First-principles data

Zn$_2$NBr in #33 was studied in HSE06, where its calculated bandgap energy equals 3.38 eV. Measurements on Zn2NBr (Pna21) find a band gap of 3.28 eV.

Within HSE06, ZnMg$_4$O$_5$ in #65 is found to have a calculated bandgap energy of 4.51 eV.

Within r2SCAN, CdRhHf$_4$ in #123 (on the lattice of Hf4RhIn) is found to have a calculated bandgap energy of 0.00 eV.

Within rev-vdW-DF2, Pt$_3$Mg$_5$ in #65 is found to have a calculated bandgap energy of 0.00 eV.